{"compound": "germanium oxide", "space_group": "Pna21, No. 33", "method": "r2SCAN", "refractive index for polarisation parallel to the a-axis": 1.646, "refractive index n_b (E ∥ b)": 1.635, "refractive index for polarisation parallel to the c-axis": 1.637, "experiment": "GeO2 (P3121): refractive index 1.735 (at 589 nm, along c, polarizing microscope); GeO2 (quartz type, P3121): refractive index 1.697 (single crystal, at 589 nm, in the basal plane)"}
{"compound": "YNi8Si3", "space_group": "C2/c, No. 15", "method": "r2SCAN", "bulk resistivity times mean free path along the axis where the product is largest [×10⁻¹⁶ Ω m²]": 21.6}
{"compound": "Ca2TiO3F2", "space_group": "P4/nmm, No. 129", "method": "HSE06", "electron effective mass [m0]": 0.84}
{"compound": "CaN6", "space_group": "Fddd, No. 70", "method": "HSE06", "volume per atom [Å³ per atom]": 13.4}
{"compound": "Zr2TiZn5", "space_group": "I4/mmm", "method": "r2SCAN", "Zr 4d projected DOS at the Fermi level (states/eV per Zr atom)": 0.78, "Ti 3d projected DOS at the Fermi level (states/eV per Ti atom)": 0.75, "Zn 3d projected DOS at the Fermi level (states/eV per Zn atom)": 0.009}
{"compound": "NbFeIrPt", "space_group": "I-4m2", "method": "r2SCAN", "absorption cross section per unit volume of a small sphere in water from 400 to 700 nm [μm²/μm³]": 8.4, "absorption cross section per unit volume of a small sphere in water from 700 to 1350 nm [μm²/μm³]": 4.2}
{"compound": "AuCd2Ga", "space_group": "R3m, No. 160", "method": "r2SCAN+SOC", "formation energy from the elements [eV per atom]": -0.03}
{"compound": "NbZrTa2Ge2", "space_group": "I4mm, No. 107", "method": "PBEsol", "K_0 [GPa]": 175}
{"compound": "Au6AlGe", "space_group": "I4/mmm, No. 139", "method": "r2SCAN", "Ge 4p orbital occupancy per atom": 2.7, "mean energy of the filled germanium 4p states measured from the Fermi level [eV]": -4.31}
{"compound": "MnVF5·2H2O", "space_group": "Imma", "method": "r2SCAN+U", "F_vib including zero-point energy at 50 K [meV per atom]": 134, "F_vib including zero-point energy at 100 K [meV per atom]": 132, "F_vib including zero-point energy at 200 K [meV per atom]": 123, "F_vib including zero-point energy at 298 K [meV per atom]": 107, "F_vib including zero-point energy at 600 K [meV per atom]": 24, "F_vib including zero-point energy at 1000 K [meV per atom]": -133}
{"compound": "amorphous FeCoNb (atomic ratio Fe:Co:Nb = 71:18:11)", "method": "r2SCAN", "remark": "a learned potential made the glass; some cells are partly ordered", "harmonic heat capacity at 100 K [kJ/(kg K)]": 0.235, "harmonic heat capacity at 150 K [kJ/(kg K)]": 0.311, "harmonic heat capacity at 200 K [kJ/(kg K)]": 0.349, "harmonic heat capacity at 250 K [kJ/(kg K)]": 0.369, "harmonic heat capacity at room temperature [kJ/(kg K)]": 0.381, "harmonic heat capacity at 400 K [kJ/(kg K)]": 0.394}
{"compound": "Re2SbO6", "space_group": "C2/c", "system": "holes", "method": "HSE06 with spin–orbit coupling", "600 K Seebeck coefficient when doped to 1e+18 carriers per cubic centimeter [μV/K]": -7, "600 K Seebeck coefficient when doped to 1e+19 carriers per cubic centimeter [μV/K]": -7, "600 K Seebeck coefficient when doped to 1e+20 carriers per cubic centimeter [μV/K]": -7, "600 K Seebeck coefficient when doped to 1e+21 carriers per cubic centimeter [μV/K]": -10}
{"compound": "Ni6InSb", "space_group": "P4/mmm", "method": "HSE12s", "calculated band gap [eV]": 0.00}
{"compound": "LaYCo", "space_group": "Cm, No. 8", "method": "r2SCAN", "La 5d orbital occupancy per atom": 2.5, "mean energy of the filled lanthanum 5d states measured from the Fermi level [eV]": -1.60, "La 4f orbital occupancy per atom": 0.2, "mean energy of the filled lanthanum 4f states measured from the Fermi level [eV]": -1.22, "Y 4d orbital occupancy per atom": 2.0, "mean energy of the filled yttrium 4d states measured from the Fermi level [eV]": -1.41}
{"compound": "YbFe2P2", "space_group": "I4/mmm, No. 139", "method": "r2SCAN", "Yb 5d orbital occupancy per atom": 2.2, "Yb 4f orbital occupancy per atom": 13.7, "mean energy of the filled ytterbium 4f states measured from the Fermi level [eV]": -0.45, "Fe 3d orbital occupancy per atom": 7.1, "mean energy of the filled iron 3d states measured from the Fermi level [eV]": -2.11, "P 3p orbital occupancy per atom": 3.5}
{"compound": "Hf4TiN4", "space_group": "I4/m, No. 87", "method": "PBEsol", "G-modulus [GPa]": 133, "modulus of elasticity in tension [GPa]": 335}